Simulation summary

We ran rVV10 on rock-salt TiN (Fm-3m) and found that its net magnetic moment is 0.0 μB/atom.

We ran r²SCAN on ordered MnCoPdGa0.5Al0.5 (P-4m2, no. 115) and found that its net magnetic moment is 1.3 μB/atom.

When CaSn2As2 (R-3m, no. 166) is calculated with r²SCAN, the net magnetic moment is 0.0 μB/atom.

We ran r²SCAN on AgMnTe2 (R-3m, no. 166) and found that its net magnetic moment is 1.0 μB/atom.

We ran r²SCAN on K2SiN2 (Ibam) and found that its net magnetic moment is 0.0 μB/atom.

When YbPdO3 (Cmcm, no. 63) is calculated with r²SCAN, the net magnetic moment is 0.0 μB/atom.

When YAlC (Cmcm, no. 63) is calculated with optB86b-vdW, the net magnetic moment is 0.0 μB/atom.

Measurements on unstrained Fe3Sn (P63/mmc) find a saturation moment per atom of 1.7 μB (single crystal, 2 K, SQUID magnetometry). When hexagonal Fe3Sn (+1% uniaxial strain along [1-100], other dimensions held) is calculated with HSE, the net magnetic moment is 2.2 μB/atom.

When La5GeBi2 (Pnma, no. 62) is calculated with r2SCAN+rVV10, the net magnetic moment is 0.0 μB/atom.

We ran r²SCAN on Fe3Au2 (I4/mmm, no. 139) and found that its net magnetic moment is 1.8 μB/atom.

When Zr4Zn2O (C2/m, no. 12) is calculated with GGA-PBEsol, the net magnetic moment is 0.0 μB/atom.

We ran r²SCAN on ordered K0.5Na0.5CaWReO8 (P2, no. 3) and found that its net magnetic moment is 0.0 μB/atom.